Formula & Space group & Case & measured & Method & Remark & Result \\
\hline
Ca1 Ge2 Pd1 Ru1 & No. 119 & - & - & HSE06 & - & minimum optical phonon frequency ω$_{min}$ at the Γ point (imaginary modes negative) 146.2 cm^-1 \\
Ca3 In3 Ni1 Si2 & No. 189 & - & - & r2SCAN & - & interband contribution to ε$_{2}$ at 0.5 eV 13; interband contribution to ε$_{2}$ at 0.75 eV 16; interband contribution to ε$_{2}$ at 1 eV 24; interband contribution to ε$_{2}$ at 1.25 eV 30; interband contribution to ε$_{2}$ at 1.5 eV 28; interband contribution to ε$_{2}$ at 2 eV 26 \\
Ba3SrSb2O9 & P-1 & La on Sr's site, site 1b at 0 0 0.5, in the growth that favours it most & - & r2SCAN with HSE06 band edges & further charges may be stable & E$_{form}$ (E$_{F}$ at midgap) -0.47 eV \\
CaGdAl3O7 & P21 & - & - & r2SCAN & - & VB effective density of states at room temperature 5.4e+20 per cm³; splitting between the top valence band and the next same-spin band 0.00 eV; energy separation between the spin-up and spin-down valence-band maxima 0.06 eV \\
Hf2NbGe6 & C222 & - & - & r2SCAN & - & interband contribution to ε$_{2}$ at 3 eV 21; interband contribution to ε$_{2}$ at 5 eV 15 \\
Al1 As2 K2 Rb1 & No. 72 & - & - & r2SCAN+rVV10 shifted to the HSE06 gap & - & static index of refraction (electronic only) 2.49; electronic contribution to the dielectric constant 6.22; RI at 589 nm 2.94; long-wavelength birefringence 0.074; 589 nm birefringence 0.134; direct absorption onset at α = 1 μm⁻¹ 1.59 eV \\
Fe2 Rh3 V1 & No. 65 & - & - & r2SCAN & - & atomic volume 13.4 Å3/atom \\
Cs1 O6 U2 & No. 74 & - & - & r2SCAN+U & - & net magnetization 0.00 μB/atom \\
F1 La2 O5 Sb1 & No. 14 & - & - & r2SCAN & - & distance to the convex hull 0.0 meV atom⁻¹; atomisation energy per atom 5.96 eV per atom; volumetric mass density 6.80 g/cm³; ΔE$_{f}$ with SOC -3.120 eV per atom \\
Mg1 Mo1 Ti2 & No. 123 & - & - & HISS & - & DOS within ~0.2 eV of E$_{F}$ 0.610 states/eV per atom; mean Fermi speed 2.498 10⁵ m/s; elastic stiffness c11 241.4 GPa; elastic stiffness c12 78.25 GPa; elastic stiffness c13 67.26 GPa; elastic stiffness c33 102.4 GPa \\
Ca1 Nb2 O7 Tl2 & No. 12 & - & - & HSE06 & - & calculated minimum direct band gap 3.40 eV; calculated E$_{g}$ (with SOC) 2.44 eV; calculated lowest direct bandgap including spin-orbit interaction 3.40 eV \\
Bi3 Nb1 O7(010) & No. 2 & terminated by Bi over Bi and O & - & r2SCAN & - & calculated E$_{g}$,surf 2.64 eV \\
dolomite-type CaSn(BO$_{3}$)$_{2}$ & - & Ca$_{Sn}$ defect, in the growth that favours it most & - & r2SCAN with HSE06 band edges & further charges may be stable & formation energy in the -1 charge state with the Fermi level at the valence band maximum 5.17 eV; formation energy in the -2 charge state with the Fermi level at the valence band maximum 7.69 eV \\
Cs3 Nd2 Sc1 Te6 & No. 12 & - & - & r2SCAN+rVV10 & 4f levels left out & distance to the convex hull 13 meV atom⁻¹; volumetric mass density 5.28 g/cm³; ΔE$_{f}$ with SOC -1.594 eV per atom \\
monoclinic CuAl (10-1)/rhombohedral MgCN$_{2}$ (01-12) interface & - & - & - & r2SCAN+rVV10 & - & minimum interfacial distance 1.96 Å; interface dipole (ID) 1.89 eV \\
B2 Fe4 Sc1 & No. 65 & - & - & r2SCAN & metallic, and in good metals electrons carry most of the heat & Pugh's ratio B/G 1.89; compressional wave velocity 6.66 km s⁻¹; v$_{t}$ 3.71 km s⁻¹; mean sound velocity v$_{m}$ 4.13 km s⁻¹; Debye temperature θ$_{D}$ 556 K; minimal lattice thermal conductivity (k$_{min}$) 1.6 W/mK \\
Y4Au3Zn & P4/mmm & (110) surface, 5.0 Å film & - & PBEsol & - & calculated band gap 0.00 eV \\
Fe2 O4 Si1 & No. 148 & - & Fe2 O4 Si1 (Pnma): volume 10.94 Å³/atom (153 K, diffraction) & r2SCAN+U & - & atomic volume 13.1 Å3/atom \\
a-Te-Ge-Ag (24 at.% Ge and 9 at.% Ag, balance Te) & - & - & - & r2SCAN+rVV10 & a learned potential made the glass & gravimetric density 5.884 g/cm³; elastic modulus (E) 25.542 GPa; mean coordination 3.093; average distance between bonded atoms 2.774 Å; ΔE$_{form}$ 0.059 eV per atom \\
C$_{20}$H$_{24}$CuN$_{18}$O$_{8}$ & No. 2 & - & - & r2SCAN+rVV10 shifted to the HSE06 gap & - & RI at 589 nm (vibration direction 14° from a) 1.61; real part of the refractive index at 589 nm with the electric field 44° off the b axis 1.71; 589 nm refractive index for polarization 30° off the c-axis 1.74 \\
Cu2 Rh3 & No. 166 & - & - & r2SCAN & - & mean E$_{vac}$ for a set of vacancies 1.57 eV \\
TiNi2Zn & Fm-3m & - & - & r2SCAN & - & Fermi-level DOS projected onto Ti 3d orbitals (per eV per Ti atom) 0.91; Fermi-level DOS projected onto Ni 3d orbitals (per eV per Ni atom) 0.61; Fermi-level DOS projected onto Zn 3d orbitals (per eV per Zn atom) 0.009 \\
Al1 Cu5 Ga2 & No. 139 & - & - & r2SCAN & - & hyperbolic spectral bandwidth Δ(ħω) 0.00 eV; mean imaginary part of the interband dielectric function from 800 to 2500 nm 21 \\
Ba2 Li1 O6 Os1 & No. 225 & - & - & r2SCAN & - & site-resolved magnetic moment (Os) 0.44 Bohr magnetons; site-resolved magnetic moment (O) 0.03 Bohr magnetons \\